Computed values

Task: estimate the r2SCAN result for orthorhombic Sr2CaSn5 (Cmcm).
Answer: permittivity at 633 nm (ε1) 3.4 and permittivity at 633 nm (ε2) 26

Task: estimate the r2SCAN + SOC result for holes in Tl2ZrS3 (P21/m) (remark: The undoped crystal's own electrons and holes change the coefficient by 10 μV/K or more up to 10¹⁸ per cm³ at 900 K, and the second set's often at heavier doping and lower temperature too. Those values hang on the gap, and on giving electrons and holes the same relaxation time. r2SCAN usually makes a gap too narrow. HSE06 gives these bands a gap of 1.31 eV).
Answer: Seebeck coefficient at 600 K (doping 1e+18 per cm³) 511 μV/K, Seebeck coefficient at 600 K (doping 1e+19 per cm³) 315 μV/K, Seebeck coefficient at 600 K (doping 1e+20 per cm³) 136 μV/K and Seebeck coefficient at 600 K (doping 1e+21 per cm³) 43 μV/K

Q: What does r2SCAN+rVV10 give for monoclinic S (C2)?
A: The energy of formation is 0.01 eV/atom.
As measured, S (monoclinic β, P21/c) has a formation enthalpy of 0.3 kJ/mol (relative to rhombic sulfur).

Task: estimate the r2SCAN result for cubic ZrS2 (Fd-3m) (at 600 K).
Answer: frequency below which heat is carried (50%) 41 cm-1 and frequency below which heat is carried (90%) 83 cm-1

Task: estimate the r2SCAN result for monoclinic Pr2TaNbO8 (C2).
Answer: share of the positive part of the expansion at 300 K that modes with a negative Grüneisen parameter cancel, by r2SCAN 0.00 %

Task: estimate the r2SCAN result for monoclinic CaMg2Al2N4 (Cm).
Answer: elastic constant (C44) 77.2 GPa, elastic constant (C55) 104 GPa, elastic constant (C66) 76.0 GPa, elastic constant (C15) 15.3 GPa, elastic constant (C25) -16.9 GPa and elastic constant (C35) -24.0 GPa

Q: What does r2SCAN+rVV10 give for tetragonal CaAl2Te4 (P4/nbm) (at 600 K)?
A: The lattice thermal conductivity (a) is 0.66 W/(m K), the lattice thermal conductivity (b) is 0.66 W/(m K) and the lattice thermal conductivity (c) is 1.4 W/(m K).

Task: estimate the PBEsol result for D022 VPd3 (-2% biaxial strain in the (001) plane).
Answer: net moment 0.09 μB/atom

Task: estimate the PBEsol+DMFT at 600 K with U = 5 eV result for tetragonal Mg2Ru2O7 (I4122) (u: 5.0, double counting: following, bands: pbesol, kelvin: 600).
Answer: magnetic ions' share of the states at the poorer edge of the gap by DMFT, taken as 0 if there is no gap or a wide band sets it 0.00 %

Q: What does r2SCAN give for monoclinic ZrTi2Ni4As4 (Pm)?
A: The field gradient Vzz (Zr) is -3.30 ×10²¹ V/m², the field gradient's asymmetry (Zr) is 0.13, the quadrupole coupling size (Zr) is 14.0 MHz and the highest NQR line (Zr) is 4.20 MHz.

Task: estimate the HSE06 result for Li3Er2ScSe6 (C2/m) (remark: 4f levels left out).
Answer: theoretical least direct gap 2.88 eV

Q: What does HSE06 give for monoclinic RhI2Cl (C2/m)?
A: The theoretical least direct gap is 2.13 eV, the theoretical band gap with spin-orbit coupling is 1.80 eV and the theoretical least direct gap with spin-orbit coupling is 2.11 eV.

Task: estimate the PBEsol result for hexagonal BaRh2Sn (P63/mmc) (-3% biaxial strain in the (10-10) plane).
Answer: energy relative to the unstrained cell 15.90 meV/atom

Q: What does r2SCAN give for orthorhombic Hf3Cu2Al3 (Cmcm)?
A: The plasma frequency is 3.18 eV, the rms Fermi velocity is 3.24 ×10⁵ m/s, the resistivity times mean free path is 17.0 ×10⁻¹⁶ Ω m², the lowest plasma frequency is 2.95 eV, the highest plasma frequency is 3.32 eV and the resistivity times mean free path along best axis is 15.3 ×10⁻¹⁶ Ω m².

Task: estimate the r2SCAN result for Mg2Pd3Si (R-3m) (remark: metallic, and in good metals electrons carry most of the heat).
Answer: bulk over shear modulus 2.21, longitudinal sound speed 5.53 km/s, transverse sound speed 2.94 km/s, mean sound speed 3.29 km/s, Debye temperature 388 K and minimum lattice thermal conductivity 1.0 W/(m K)

Task: estimate the r2SCAN result for rhombohedral Au4InP10 (R3m).
Answer: theoretical band gap 0.00 eV

Q: What does r2SCAN give for hexagonal Ca3Sn (P63/mmc)?
A: The permittivity at 633 nm (ε1) is 7.5 and the permittivity at 633 nm (ε2) is 19.

Task: estimate the LDA result for NbRuSb half-Heusler (-1.2% biaxial strain in the (001) plane).
Answer: theoretical smallest direct gap 1.331 eV

Q: What does r2SCAN give for tetragonal Ti2Pd3Au (P4mm)?
A: The plasma frequency is 3.82 eV, the rms Fermi velocity is 5.07 ×10⁵ m/s, the resistivity times mean free path is 17.8 ×10⁻¹⁶ Ω m², the lowest plasma frequency is 2.82 eV, the highest plasma frequency is 4.24 eV and the resistivity times mean free path along best axis is 14.3 ×10⁻¹⁶ Ω m².

Task: estimate the r2SCAN result for hexagonal BaCu2Ga (P63/mmc).
Answer: shear modulus 21.9 GPa, Young's modulus 58.0 GPa, Poisson ratio 0.33, density 6.18 g/cm³, hydrostatic bulk modulus 54.4 GPa and universal anisotropy index 4.5

Task: estimate the r2SCAN+rVV10 with HSE06 band edges result for a S vacancy defect (VS) in orthorhombic InAsS3 (Pnma) (site 4c at 0.32 0.25 0.2, in the growth that favours it most).
Answer: formation energy with Fermi level at valence band top (charge +2) -1.20 eV

Task: estimate the DD-r2SCANH result for rhombohedral Cd2HfSnO6 (R3).
Answer: theoretical widest gap near the Fermi level 4.493 eV and theoretical gap between filled and empty levels 4.493 eV

Q: What does r2SCAN give for Pt2Cu (Cmcm)?
A: The mean Bader charge (Pt) is -0.22 e and the mean Bader charge (Cu) is 0.44 e.

Q: What does vdW-DF3-opt1 give for cubic MgZnC (P-43m)?
A: The volume is 12.1 Å³/atom.

Q: What does r2SCAN+rVV10 give for orthorhombic (NH4)3Ta2(NH)3Cl7 (Cmcm)?
A: The volume is 13.3 Å³/atom.
When it is measured, the volume is 12.52 Å³/atom (diffraction).

Q: What does r2SCAN give for a neutral Ga vacancy defect (VGa) (site 4 of 8) in trigonal ordered GaP0.25As0.75 (P3m1) (48-atom cell, from the pure elements) (remark: doubtful)?
A: The defect formation energy is 4.66 eV.

Task: estimate the HSE06+BSE result for BaNiO3 (P63mc) (+2% biaxial strain in the (10-10) plane, other dimensions held).
Answer: energy of the lowest bright exciton 2.639 eV

Q: What does r2SCAN with HSE06 band edges give for a Sc vacancy defect (VSc) in rhombohedral K4Er3ScO8 (R-3m)?
A: The unpaired electrons (charge -2) is 1 and the unpaired electrons (charge -3) is 0.00.

Task: estimate the HSE06 result for substitutional P on the N site at the In0.25Ga0.75N/GaN(0001) interface (2.85×10¹⁴ per cm²).
Answer: energy relative to the main interface site (in place of N, in the interior of GaN) 0.40 eV, energy relative to the main interface site (in place of N, in the first atomic layer of In0.25Ga0.75N) 0.00 eV and energy relative to the main interface site (in place of N, in the interior of In0.25Ga0.75N) 0.13 eV

Q: What does r2SCAN give for Ru2AlSi (P4/mmm)?
A: The resistivity times mean free path along worst axis is 9.57 ×10⁻¹⁶ Ω m².

Q: What does r2SCAN give for triclinic CuAl3Te5 (P1)?
A: The density is 4.80 g/cm³, the energy above competing phases is 8 meV/atom and the cohesive energy is 3.38 eV/atom.

Q: What does r2SCAN give for B2 VRu (+2.4% uniaxial strain along [111])?
A: The volume is 13.4 Å³/atom.
Measurements on unstrained VRu (Pm-3m) find a volume of 13.37 Å³/atom (diffraction).